Q: What does PET-MAD-S 1.6 (machine-learned potential) give for 211 MAX phase V₂AlC (under uniaxial strain of -3% in the [112̄0] direction)?
A: The average volume per atom is 11.6 Å³/atom.

In the lab, LiBa4Ga5Se12 (P-421c) shows a volume of 27.35 Å³/atom (93 K, diffraction).
Q: What does B3LYP give for LiBa4Ga5Se12 (P-421c)?
A: The average volume per atom is 29.7 Å³/atom.

Task: estimate the r2SCAN result for a random alloy of LuV0.75As0.25O4 (I41/amd).
Answer: average volume per atom 12.7 Å³/atom

Q: What does r2SCAN give for Li2PbBeO4 (I-4)?
A: The average volume per atom is 10.7 Å³/atom.

Task: estimate the r2SCAN result for Cr₂MnGaN (Pmm2).
Answer: average volume per atom 12.5 Å³/atom

Task: estimate the HSE06 result for ThRhAs (F4̄3m).
Answer: average volume per atom 22.5 Å³/atom

Task: estimate the r2SCAN result for Sc₃AsS₂ (P3̄m1).
Answer: average volume per atom 18.6 Å³/atom

Task: estimate the r2SCAN-L result for MgY₃C (Pm3̄m) (under uniaxial strain of +3% in the [110] direction).
Answer: average volume per atom 24.9 Å³/atom

In experiments on PbO (Pbcm) at ambient pressure, the volume is 19.30 Å³/atom (diffraction).
Q: What does r2SCAN+D3(BJ) give for beta-PbO (1 GPa)?
A: The average volume per atom is 18.7 Å³/atom.

When unstrained C4H6AuF6N2P (Pa-3) is measured, the volume is 11.80 Å³/atom (90 K, diffraction).
Q: What does r2SCAN+D3(BJ) give for C₄H₆AuF₆N₂P (Pa3̄) (under uniaxial strain of -2% in the [110] direction)?
A: The average volume per atom is 11.2 Å³/atom.

Q: What does LDA give for NaRhSSe (R3m)?
A: The average volume per atom is 18.5 Å³/atom.

Task: estimate the r2SCAN+rVV10 result for InGaSe (P3m1).
Answer: average volume per atom 25.6 Å³/atom

Q: What does optPBE-vdW give for CaLaYAg (P4mm)?
A: The average volume per atom is 31.1 Å³/atom.

Task: estimate the MACE-MPA-0 (machine-learned potential) result for CdAuSb (P6₃mc).
Answer: average volume per atom 24.5 Å³/atom

Q: What does r2SCAN+U+rVV10 give for YCu₂Cl₆ (P1̄)?
A: The average volume per atom is 24.3 Å³/atom.

Q: What does r2SCAN give for ScNbCo2 (P4/mmm)?
A: The average volume per atom is 15.2 Å³/atom.

Q: What does BEEF-vdW give for Zr₃Te₅Se (R3)?
A: The average volume per atom is 31.7 Å³/atom.

Task: estimate the PET-OMat-S+D3(BJ) (machine-learned potential) result for HfS₃ (P2₁/m) (under uniaxial strain of +2% in the [100] direction).
Answer: average volume per atom 20.1 Å³/atom

Experimentally, unstrained C (Fd-3m) has a volume of 5.67 Å³/atom (303 K, diffraction).
Q: What does vdW-DF2 give for C (C2/m) (under uniaxial strain of +0.5% in the [100] direction)?
A: The average volume per atom is 6.3 Å³/atom.

Q: What does r2SCAN give for Y₂Ge₅ (Pmmn)?
A: The average volume per atom is 21.0 Å³/atom.

Q: What does r2SCAN+U+rVV10 give for RbLiMn₂I₈ (P3̄)?
A: The average volume per atom is 37.7 Å³/atom.

Q: What does r2SCAN+U give for KCr₂O₄ (P2/m)?
A: The average volume per atom is 13.2 Å³/atom.

Task: estimate the r2SCAN+rVV10 result for Tm₂CBrCl (P3m1).
Answer: average volume per atom 21.5 Å³/atom

Task: estimate the r2SCAN result for W₄GeC (P2/c).
Answer: average volume per atom 15.6 Å³/atom